DFT results

| Formula | Symmetry | System | experimental value | Method | Result |
|---|---|---|---|---|---|
| pyrite-type RhSe2 | Pa-3 | - | a = 5.964 Å (C2) | optB86b-vdW | lattice constant a 6.054 Å |
| Mo3TiV8 | P3m1, #156 | - | - | DFT-r2SCAN | lattice constant a 4.973 Å; lattice constant c 7.983 Å |
| Heusler GaHfPd2 | - | - | - | PBE+D3 | lattice constant a 6.358 Å |
| ordered Ga0.875Al0.125P | R3m, #160 | - | - | DFT-r2SCAN | lattice constant a 3.858 Å; lattice constant c 75.58 Å |
| Al7AuLa2 | C222, #21 | - | - | DFT-PBEsol | lattice constant a 6.084 Å; lattice constant b 6.096 Å; lattice constant c 11.03 Å |
| ordered HgSe0.6Te0.4 | Imm2, #44 | at 2 GPa | - | DFT-r2SCAN | lattice constant a 4.439 Å; lattice constant b 22.16 Å; lattice constant c 6.231 Å; density 8.101 g/cm³; mean distance to the nearest neighbour 2.665 Å; shortest distance from Hg to its first shell of neighbours 2.625 Å |
| CCo2Sc | P6_222, #180 | - | - | DFT-r2SCAN | lattice constant a 4.706 Å; lattice constant c 7.046 Å; density 6.444 g/cm³; mean distance to the nearest neighbour 2.051 Å; shortest distance from Sc to its first shell of neighbours 2.630 Å; longest distance from Sc to its first shell of neighbours 2.868 Å |
| Ba2YCu3O7 | Pmmm | - | a = 3.82, b = 3.885, c = 11.676 Å (diffraction, on the paper's own axes) | revPBE | lattice constant a 3.853 Å; lattice constant b 3.944 Å; lattice constant c 11.986 Å |
| AgCl5Na4 | R-3m, #166 | - | - | DFT-r2SCAN | lattice constant a 3.967 Å; lattice constant c 48.23 Å; density 2.857 g/cm³; mean distance to the nearest neighbour 2.796 Å |
| delafossite CuInO2 | - | - | a = 3.29, c = 17.39 Å (3-layer polytype, powder) | DFT-HSE06 | lattice constant a 3.310 Å; lattice constant c 17.341 Å |
| Sr4YSe5 | I4/m | - | - | DFT-r2SCAN | lattice constant a 9.712 Å; lattice constant c 6.149 Å |
| CaSbSr | I4/mmm, #139 | at 6 GPa | - | DFT-r2SCAN | lattice constant a 4.665 Å; lattice constant c 16.71 Å; density 4.557 g/cm³; mean distance to the nearest neighbour 3.217 Å; shortest distance from Ca to its first shell of neighbours 3.207 Å; longest distance from Ca to its first shell of neighbours 3.736 Å |